Computed values

* CaMgCoF6 in P-31c: r2SCAN+U bulk modulus B0 83 GPa
* Ag3Al5 in P2/m: EAM (force field) (remark: doubtful: it relaxed to a cell whose proportions differ from the given one's by over 8%; without LO-TO splitting) highest phonon wavenumber at q = 0 (without LO–TO splitting) 274 1/cm
* tetragonal SrNb5O8 in #83: r2SCAN meta-GGA principal component of the electric field gradient at the strontium site 1.89 ×10²¹ V/m², EFG asymmetry parameter η at the Sr site 0.00, Sr NQCC (absolute value) 13.9 MHz, Sr NQR frequency ν_NQR (highest line) 2.32 MHz
* orthorhombic UPdGe in #62: r2SCAN meta-GGA mass per unit volume 11.46 g/cm^3, signed distance to the hull of all other phases (positive above) -122 meV/atom, atomization energy per atom 5.14 eV per atom, DOS(EF) 0.63 per eV per atom
* rhombohedral BaGa2B2O7 in #155: PBEsol+D3(BJ) volume 15.5 A^3/atom; vs experiment: BaGa2B2O7 (Cmcm): volume 12.36 Å³/atom (diffraction)
* monoclinic NaYGe2O6 in #15: r2SCAN meta-GGA electron effective mass m* 0.45 m_e
* tetragonal NdPtAl3 in #107: r2SCAN+rVV10 ΔEf -0.90 eV per atom
* tetragonal TlO in #139: HSE06 hybrid DFT (remark: doubtful: it includes the strain energy of another functional's geometry) ΔEf -0.60 eV per atom
* W2Mo3Se10, Te substitutional on Se (site 2 of 5) in a sheet, substitution level 1/20: HSE06 hybrid DFT (remark: doubtful) electron affinity 3.56 eV
* FrAuS2 in Cmcm: r2SCAN+rVV10 ΔEf -0.63 eV per atom
* R-3m B13C2(01-12) on Fm-3m HgF2(110): r2SCAN+rVV10 (remark: this method failed a lab check: work of separation) work of separation W_sep 4.51 J/m^2
* tetragonal LaIrGa2Al4 in #123: r2SCAN meta-GGA La 5d partial density of states at the Fermi level per eV per La atom 0.35, La 4f partial density of states at the Fermi level per eV per La atom 0.11, Ir 5d partial density of states at the Fermi level per eV per Ir atom 0.22, Ga 4s partial density of states at the Fermi level per eV per Ga atom 0.018, Ga 4p partial density of states at the Fermi level per eV per Ga atom 0.23, Al 3p partial density of states at the Fermi level per eV per Al atom 0.23
* orthorhombic TaNb3Ga2 in #65: r2SCAN meta-GGA stiffness matrix element C11 204 GPa, stiffness matrix element C12 144 GPa, stiffness matrix element C13 184 GPa, stiffness matrix element C22 266 GPa, stiffness matrix element C23 119 GPa, stiffness matrix element C33 206 GPa
* orthorhombic LaAu2As2 in #63: r2SCAN meta-GGA CIELAB lightness L* 76, a* 3, b* 1, chroma C* 3
* Fe13Co2 in C2/m, (010) surface: RPBE RPBE ΔE_ads(*H) -0.55 eV, RPBE Ead(CH3) 0.63 eV, relative adsorption energy Ead(H) − Ead(CH3) at the RPBE level -1.18 eV
* monoclinic lutetium pyrosilicate in #14, temperature: 300: r2SCAN meta-GGA largest eigenvalue of κ_lat (r2SCAN, phonon BTE, T = 300 K) 7.77 W/m-K, average LTC at 300 K excluding isotope scattering, from r2SCAN Boltzmann transport calculations 6.63 W/m-K, 4-phonon to total scattering rate ratio for heat-carrying modes (phonon BTE, r2SCAN, 300 K) 9.1 %, r2SCAN BTE mean free path Λ50 at 50% thermal conductivity accumulation at 300 K 66.1 nm, phononic thermal conductivity κph parallel to the crystallographic a axis at 300 K from the BTE at the r2SCAN level 7.10 W/m-K, κL along b at 300 K (r2SCAN, phonon BTE) 6.05 W/m-K; vs experiment: Lu2Si2O7 (C2/m): thermal conductivity 8.7 W/(m K) (polycrystal, 295 K, steady-state thermoreflectance)
* trigonal SnSe2(0001)/hexagonal MoSe2(0001) stack, fit 2: r2SCAN+rVV10 work of separation W_sep 0.281 J/m^2, minimum distance across the interface d_min 3.52 Å, interface dipole Δ 0.162 eV
* trigonal SnAs4Se7 in #164, uniaxial strain ε = +1.2% along [11-20]: r2SCAN+rVV10 a-axis length 3.842 Å, cell length c 22.05 Å, mass per unit volume 5.679 g/cm^3, average nearest-neighbor distance 2.697 Å, shortest As–neighbor distance in the first coordination shell 2.609 Å, distance from As to its farthest first-shell neighbor 2.845 Å
* orthorhombic LaInSe2 in #38, p-type conduction: HSE06 + SOC Seebeck coefficient (1e+18 cm⁻³ doping, 600 K) 131 μV K⁻¹, Seebeck coefficient (1e+19 cm⁻³ doping, 600 K) 260 μV K⁻¹, Seebeck coefficient (1e+20 cm⁻³ doping, 600 K) 122 μV K⁻¹
* cubic Zr3N in #204: r2SCAN meta-GGA ΔEf -0.81 eV per atom
* tetragonal AcZn2VN4 in #121, uniaxial strain ε = -2% along [001]: r2SCAN meta-GGA lowest zone-centre optic mode frequency (negative when imaginary) 139.5 1/cm, mean high-frequency relative permittivity 8.176, mean long-wavelength refractive index 2.859
* monoclinic Y2NiPdO6 in #14: r2SCAN+U electron effective mass m* 5.40 m_e
* tetragonal V3Se2 in #139: DFT-LDA lowest zone-centre optic mode frequency (negative when imaginary) 60.23 1/cm
* tetragonal RbLiSnSb2 in #119: r2SCAN+rVV10 average Bader charge of Rb 0.77 e, average Bader charge of Li 0.87 e, average Bader charge of Sn 0.16 e, average Bader charge of Sb -0.90 e
* monoclinic K2CoBr2Cl4 in #12: r2SCAN+U+rVV10 DOS(EF) 0.29 per eV per atom
* Ir3Mo/a-ZrO2 interface: r2SCAN with HSE06 band edges (remark: a learned potential made the glass; doubtful) Schottky barrier to the valence band 3.26 eV
* trigonal Fe6Co5Ni(10-10) surface in #164, 6.9 Å thick film: HSE06 hybrid DFT density of states within about 0.2 eV of the Fermi energy 0.171 states/eV per atom, spin polarization near EF 39.71 %
* monoclinic Mn2SnS6 in #12: r2SCAN+rVV10 root mean square displacement (RMSD) of S along the crystallographic a axis at 298 K 0.103 Å, u_rms(S) along b at 298 K 0.088 Å, root-mean-square displacement of sulfur along the c axis at 298 K 0.100 Å
* alpha-calcium silicon nitride, C substitutional on N, 8c site (0.15, 0.72, 0.04): r2SCAN with HSE06 band edges (0/+) charge transition level above the VBM 1.15 eV, donor ionization energy (0/+) 3.59 eV, acceptor ionization energy (−/0) 1.84 eV, (−/0) charge transition level below the CBM 2.90 eV
* orthorhombic RbAuO2 in #63, temperature: 300 K: r2SCAN meta-GGA lattice thermal conductivity (kL) 4.5 W/m-K, kL (no isotope scattering) 4.5 W/m-K, lattice thermal conductivity κL for 100 nm grains 3.8 W/m-K, phonon thermal diffusivity Dph 2.8 mm²/s, constant-volume volumetric heat capacity ρc_v 1.58 MJ/(m³ K), heat-capacity-weighted anharmonic linewidth (% of frequency) 3.0
* C16H16N2O2 in P-1: r2SCAN+rVV10 distance to the convex hull 243 meV/atom, atomization energy per atom 4.96 eV per atom, mass per unit volume 1.34 g/cm^3
* cubic Nd3Ni6Si2 in #229: r2SCAN meta-GGA Drude plasma frequency 1.37 eV, Fermi-surface rms average of vF 1.92 ×10⁵ m/s, ρ0 × λ 58.4 ×10⁻¹⁶ Ω m²